- Föppl-structure dilithium peroxide, -1.5% strain applied along the [11-20] axis: HSE06 calculated VBM–CBM gap 4.17 eV; vs experimental value: unstrained LiO (P63/mmc): optical gap = 3.0 eV (powder, 295 K, UV/Vis diffuse reflectance)